Simulation summary

| Compound | Space group | System | Functional | Remark | Result | lab value |
|---|---|---|---|---|---|---|
| niobium molybdenum chromium nitride NbMo2CrN2 | P4mm | under biaxial strain of +2% in the (001) plane | DFT (r2SCAN) | doubtful | cell volume per atom 12.4 Å3/atom | - |
| silver manganese selenide AgMnSe2 | R3m | - | DFT-LDA | doubtful: it relaxed to a cell whose proportions differ from the given one's by over 8% | net magnetic moment μ 0.55 μ_B/atom | - |
| magnesium chromium nitride Mg3CrN3 | Cmcm | - | DFT (r2SCAN) | - | calculated band gap E_g 0.67 eV | - |
| Nb-Co-Al compound Nb2CoAl4 | Cm | non-spin-polarized | hybrid DFT (HSE06) | - | electronic density of states near the Fermi level (within about 0.4 eV) 0.387 states/eV per atom | - |
| Ag2CdSnSeS3 | Cm | substitutional Sb on the Sn site, growth conditions giving the lowest defect formation energy | r2SCAN+rVV10 with HSE06 band edges | - | defect formation energy with E_F halfway between the VBM and CBM 0.66 eV | - |
| lithium rhodium telluride LiRhTe2 | P-3m1 | - | PET-OMat-S (machine-learned potential) | - | minimum optical phonon frequency ω_min at the Γ point (imaginary modes negative) 129.3 cm^-1 | - |
| wurtzite indium antimonide | P63mc | strained +5.4% in shear between [1-100] and [0001] | DFT (r2SCAN) | - | minimum optical phonon frequency ω_min at the Γ point (imaginary modes negative) 31.14 cm^-1 | - |
| NbSeS | P63mc | - | r2SCAN+rVV10 | - | K/G 1.56; longitudinal wave velocity 4.04 km/s; shear sound velocity 2.37 km/s; average sound velocity 2.63 km/s; T_D 284 K; lower limit of lattice thermal conductivity 0.64 W m-1 K-1 | NbSeS (alloy, P63/mmc): Debye temperature = 236 K (calorimetric, T^3 term of the normal-state low-temperature heat capacity) |